When HfSn$_3$O$_8$ (Pmmm, no. 47) is calculated with r²SCAN, the lattice parameter a is 3.201 Å, the length of lattice vector b is 6.756 Å, the c lattice constant is 6.784 Å, the ρ$_{calc}$ is 7.500 g/cm^3 and the mean nearest-neighbor separation is 2.066 Å.
We ran r²SCAN on arsenic at the sulfur position (next to 3 Re) in Re$_3$SnS$_4$Te$_4$ (R3m, no. 160) (1 in 16) and found that its lattice parameter a is 7.085 Å, its c lattice constant is 20.74 Å, its average bond length at the dopant site (3 nearest neighbors) is 2.487 Å and its ΔV/V (per-atom volumes) is 0.175 %.
We ran r²SCAN on As substituting for Mg in orthorhombic MgGeN2 (Pna21) (12.5% As) and found that its lattice parameter a is 5.522 Å, its length of lattice vector b is 6.704 Å, its c lattice constant is 5.186 Å, its average bond length at the dopant site (4 nearest neighbors) is 2.313 Å and its ΔV/V (per-atom volumes) is 2.240 %.
When calcium ferrite-type CaAl2O4 (Pnma) (-3% biaxial strain in the (001) plane) is calculated with r²SCAN, the lattice parameter a is 8.647 Å, the length of lattice vector b is 2.782 Å, the c lattice constant is 10.53 Å, the ρ$_{calc}$ is 4.146 g/cm^3, the mean nearest-neighbor separation is 1.953 Å and the minimum first-shell coordination distance d$_{min}$ of O is 1.891 Å. In the lab, CaAl2O4 (Pnma) shows a = 8.92, b = 2.871, c = 10.316 Å (powder, X-ray diffraction, on the paper's own axes). In the lab, unstrained CaAl2O4 (P21/c) shows a density of 2.98 g/cm³ (printed as relative density).
When antifluorite potassium sulfide is calculated with r2SCAN-L, the lattice parameter a is 7.359 Å. Experimentally, it has a = 7.39 Å (fluorite, X-ray diffraction).
When CaLaRu$_4$Ge$_4$ (P4/mmm, no. 123) is calculated with GGA-PBEsol, the lattice parameter a is 4.259 Å, the c lattice constant is 9.961 Å, the ρ$_{calc}$ is 8.032 g/cm^3 and the mean nearest-neighbor separation is 2.593 Å.
When B substituting for C (5-fold site) in Mg2C3 (C2/m) (1 in 36) is calculated with r²SCAN, the lattice parameter a is 4.750 Å, the length of lattice vector b is 4.706 Å, the c lattice constant is 5.056 Å, the average distance from the impurity site to its closest neighbour is 1.418 Å and the ΔV/V (per-atom volumes) is 0.968 %.
We ran r²SCAN on Cd$_2$HgSeTe$_2$ (I-4m2, no. 119) and found that its lattice parameter a is 4.554 Å, its c lattice constant is 19.17 Å, its ρ$_{calc}$ is 6.344 g/cm^3, its mean nearest-neighbor separation is 2.760 Å and its mean Se–neighbor distance (4 nearest neighbors) is 2.695 Å.
We ran r²SCAN on Ga$_5$NPAs$_3$ (Imm2, no. 44) and found that its lattice parameter a is 3.824 Å, its length of lattice vector b is 3.824 Å and its c lattice constant is 26.74 Å.
When Tl6SI4 (P4/mnc) is calculated with GGA-PBE, the lattice parameter a is 9.563 Å and the c lattice constant is 9.949 Å. When it is measured, a = 9.176, c = 9.588 Å (293 K, diffraction).
When marcasite-type ruthenium diarsenide (Pnnm, no. 58) is calculated with OFR2, the lattice parameter a is 5.421 Å, the length of lattice vector b is 6.180 Å and the c lattice constant is 2.984 Å. In experiments on RuAs2 (Pnnm), a = 5.41, b = 6.17 Å (on the paper's own axes).
When zinc at the indium position in Cd$_3$In (P4/mmm, no. 123) (under +0.8% of biaxial strain in the (001) plane, 12.5% Zn) is calculated with GGA-PBEsol, the lattice parameter a is 4.482 Å, the c lattice constant is 4.369 Å, the average bond length at the dopant site (12 nearest neighbors) is 3.063 Å and the ΔV/V (per-atom volumes) is -0.853 %.
We ran GGA-PBE on M'-YTaO4 (P2/c) and found that its lattice parameter a is 5.145 Å, its length of lattice vector b is 5.536 Å, its c lattice constant is 5.333 Å and its crystallographic angle β is 96.45 °. Experimentally, it has a = 5.108 Å (powder XRD, on the paper's own axes).
We ran HSE on La$_2$AgAs$_2$O (C2/m, no. 12) and found that its lattice parameter a is 15.39 Å, its length of lattice vector b is 4.387 Å, its c lattice constant is 11.04 Å, its ρ$_{calc}$ is 6.820 g/cm^3, its mean nearest-neighbor separation is 2.480 Å and its conventional unit cell angle β is 133.9 °.
When AgCuSe$_6$ (C2/m, no. 12) is calculated with r2SCAN+rVV10 (remark: doubtful: two programs disagree under rev-vdW-DF2), the lattice parameter a is 14.59 Å.
When ZrAuCl$_6$ (P-1, no. 2) is calculated with r2SCAN+D3(BJ), the lattice parameter a is 5.994 Å, the length of lattice vector b is 6.447 Å, the c lattice constant is 6.615 Å, the ρ$_{calc}$ is 4.137 g/cm^3 and the mean nearest-neighbor separation is 2.422 Å.
When cobalt monoboride (CoB) (Cmcm, no. 63) is calculated with r²SCAN, the lattice parameter a is 2.842 Å, the length of lattice vector b is 7.134 Å, the c lattice constant is 3.012 Å, the ρ$_{calc}$ is 7.584 g/cm^3, the mean nearest-neighbor separation is 1.944 Å and the mean Co–neighbor distance (7 nearest neighbors) is 2.099 Å. Measurements on CoB (Pnma) find a density of 7.32 g/cm³ (theoretical density).
When Ga substituting for Pt (next to 6 Co, 4 Pd and 2 Pt) in Co5Pt2Pd (Pmm2) (1 in 8) is calculated with GGA-PBEsol, the lattice parameter a is 3.677 Å, the length of lattice vector b is 3.672 Å, the c lattice constant is 7.226 Å, the average bond length at the dopant site (12 nearest neighbors) is 2.643 Å and the ΔV/V (per-atom volumes) is -0.528 %.
We ran vdW-DF-cx on Rb$_4$Ge(P$_2$Se$_6$)$_2$ (Pca2$_1$, no. 29) and found that its lattice parameter a is 14.169 Å, its length of lattice vector b is 7.206 Å and its c lattice constant is 24.175 Å. As measured, Rb4Ge(P2Se6)2 (Pca21) has a = 14.188, b = 7.357, c = 24.291 Å (293 K, diffraction, on the paper's own axes).
When Ga5Al2Sb7 (I-4m2) is calculated with r²SCAN, the lattice parameter a is 4.354 Å, the c lattice constant is 42.95 Å, the ρ$_{calc}$ is 5.119 g/cm^3 and the mean nearest-neighbor separation is 2.662 Å.
When Ta$_4$SnC$_2$As (P-6m2, no. 187) is calculated with r²SCAN, the lattice parameter a is 3.300 Å, the c lattice constant is 12.70 Å, the ρ$_{calc}$ is 13.06 g/cm^3 and the mean nearest-neighbor separation is 2.354 Å.
We ran vdW-DF3-opt2 on BaAl$_4$Se$_7$ (Pc, no. 7) and found that its lattice parameter a is 7.654 Å, its length of lattice vector b is 6.522 Å, its c lattice constant is 14.674 Å and its crystallographic angle β is 121.25 °.
We ran r²SCAN on YNi$_4$B (P6/mmm, no. 191) (at 10 GPa) and found that its lattice parameter a is 4.859 Å, its c lattice constant is 6.781 Å, its ρ$_{calc}$ is 8.012 g/cm^3, its mean nearest-neighbor separation is 2.204 Å, its minimum first-shell coordination distance d$_{min}$ of B is 2.001 Å and its distance from B to its farthest first-shell neighbor is 2.001 Å.
When Ni2Si (Pnma) is calculated with r²SCAN, the lattice parameter a is 4.942 Å, the length of lattice vector b is 3.694 Å, the c lattice constant is 7.005 Å, the ρ$_{calc}$ is 7.555 g/cm^3, the mean nearest-neighbor separation is 2.299 Å and the minimum first-shell coordination distance d$_{min}$ of Si is 2.289 Å. Experiment gives it a = 4.992 Å (orthorhombic Pnma, Pnma setting, diffraction, on the paper's own axes) and a density of 7.4 g/cm³ (orthorhombic, 298 K).
We ran r²SCAN on calcium at the tantalum position in tantalum disilicide (TaSi$_2$) (P3$_1$12, no. 151) (1 in 9) and found that its lattice parameter a is 4.815 Å, its c lattice constant is 6.651 Å, its average bond length at the dopant site (10 nearest neighbors) is 2.784 Å and its ΔV/V (per-atom volumes) is 2.748 %.